crystal; symmetry; system; experiment; method; remark; result
tetragonal Be2CuGaTe4; I-42m; neutral vacant tellurium site (Va_Te), Te-rich; -; r2SCAN+rVV10; -; "E_f (unrelaxed) 4.33 eV; ΔM_tot 0.0 μ_B"
cubic Cr3Sb; Pm-3n; double counting: fixed, bands: pbesol, kelvin: 600; -; PBEsol+DMFT at 600 K with a fixed double counting; -; magnetic-ion share of the DMFT DOS at the gap edge where that share is smaller (0 if gapless or if a wide band sets the gap) 0.00 %
chalcopyrite As2BeSi; -; hole-type charge carriers; -; HSE06 + spin-orbit coupling; -; "peak τ-scaled power factor σS²/τ at 300 K under the constraint abs(S) ≥ 100 μV K⁻¹ 7.5 ×10¹⁰ W/(m K² s); peak τ-scaled power factor σS²/τ at 600 K under the constraint abs(S) ≥ 100 μV K⁻¹ 30 ×10¹⁰ W/(m K² s)"
orthorhombic C2NTa3; Immm; -; -; DFT-r2SCAN; -; magnetization M 0.00 μB per atom
tetragonal CrLaO4Sr; I4mm; -; -; r2SCAN+U; -; "Bader volume averaged over Sr sites 15.8 Å3; Bader volume averaged over La sites 18.2 Å3; Bader volume averaged over Cr sites 7.3 Å3; Bader volume averaged over O sites 12.9 Å3"
Mn7SiO12; I41/acd; -; -; r2SCAN+U; without LO-TO splitting; highest optical phonon frequency at Γ 952 cm⁻¹
orthorhombic Ba2N2Si; Cmce; -; -; DFT-r2SCAN; -; bulk elastic modulus 53 GPa
cubic GePdY2; Fm-3m; -; -; r2SCAN+rVV10; -; "mass density 6.79 g/cm³; decomposition energy ΔE_d (compound minus competing phases) 121 meV per atom; E_coh 5.17 eV atom⁻¹; DOS at E_F 0.46 per eV per atom"
cubic perovskite barium zirconium oxide; -; -; volume = 14.73 Å³/atom (diffraction); DFT-r2SCAN; -; volume per atom 14.9 Å^3/atom
orthorhombic ordered Cd0.25Zn0.75O; Pmn21; -; -; DFT-r2SCAN; -; "maximum longitudinal piezoelectric coefficient e_33* 1.35 C/m2; largest longitudinal piezoelectric modulus d 16.1 pC/N; highest piezoelectric d constant for shear deformation 22.4 pC/N; unsigned hydrostatic piezo coefficient d_h 0.3 pC/N; maximum g_33 over all directions 128 mV m/N; square of the maximum thickness-mode electromechanical coupling factor 9.3 %"
hexagonal CuPbSc; P63mc; -; -; DFT-r2SCAN; -; bulk elastic modulus 84 GPa
hexagonal Cl3RbV; P63/mmc; -; ordered moment = 2.3 μB (for V, extrapolated to 0 K); DFT-HSE06; -; highest V on-site moment magnitude within atom-centered spheres 2.43 μ_B
monoclinic NpS6Sr2U; P21/c; -; -; r2SCAN+rVV10; -; "shortest Np–S bond length 2.67 Å; shortest U–S bond length 2.68 Å; shortest Sr–S bond length 2.97 Å"
Ba2BiVO6; Cmc21; -; -; DFT-r2SCAN; -; "vibrational contribution to the free energy at 50 K 55 meV per atom; vibrational contribution to the free energy at 100 K 51 meV per atom; vibrational contribution to the free energy at 200 K 35 meV per atom; vibrational contribution to the free energy at 298 K 11 meV per atom; vibrational contribution to the free energy at 600 K -102 meV per atom; vibrational contribution to the free energy at 1000 K -308 meV per atom"
rhombohedral Mn2NiO6W; R3; -; -; PBE+U; -; formation energy per atom -1.96 eV atom⁻¹
2-manganese tetraphosphide; P-1; -; MnP4 (monoclinic 8-layer (8L), C2/c): band gap = 0.28 eV (single crystal, thermal gap, twice the resistivity activation energy, resistivity vs temperature); PBE0; -; calculated band gap E_g 2.31 eV
cubic ordered Ga0.75Al0.25P; P-43m; vacant aluminum site (Va_Al), in the growth that favours it most; -; r2SCAN with HSE06 band edges; -; "formation energy at the VBM for charge state +3 1.33 eV; formation energy at the VBM for charge state +2 2.13 eV; formation energy at the VBM for charge state +1 2.41 eV; formation energy at the VBM for charge state 0 3.87 eV; formation energy at the VBM for charge state -1 4.44 eV; formation energy at the VBM for charge state -2 5.53 eV"
K2S; Fm-3m; -; -; DFT-PBEsol; -; "polycrystalline shear modulus in the Voigt-Reuss-Hill approximation 10.16 GPa; VRH Young's modulus 26.21 GPa; elastic constant C11 36.78 GPa; elastic constant C12 12.76 GPa; elastic constant C44 9.09 GPa"
tetragonal BaIrRhSi2; I-4m2; -; -; DFT-r2SCAN; -; "ε_2^inter(3 eV) 9.7; ε_2^inter(5 eV) 5.5"
orthorhombic AgSe2Tm; P212121; selenium self-interstitial (Se_i), in the growth that favours it most; -; r2SCAN with HSE06 band edges; -; defect formation energy at mid-gap 0.96 eV
hexagonal Al2RhTi; P-6m2; -; -; LAK; -; "N(E) within ~0.2 eV of E_F 0.739 states/eV per atom; average Fermi velocity 3.643 10⁵ m/s"
tetragonal BaIn2Mg2; I4/mmm; -; -; DFT-r2SCAN; -; N(E_F) 0.44 per eV per atom
cubic caesium silver bismuth bromide (Cs2AgBiBr6); Fm-3m; on the r2SCAN+rVV10 structure; Cs2AgBiBr6 (Fm-3m): smallest direct gap = 2.5 eV (film, optical absorption); G₀W₀@r2SCAN; -; calculated E_g (direct) 3.87 eV
orthorhombic ytterbium orthoaluminate; -; at 600 K; -; DFT-r2SCAN; -; "lattice contribution to the thermal conductivity along a within one grain of size 100 nm 3.5 W/mK; lattice thermal conductivity along the b axis within a single 100 nm grain 4.1 W/mK; c-axis lattice thermal conductivity of a single 100 nm grain 3.8 W/mK"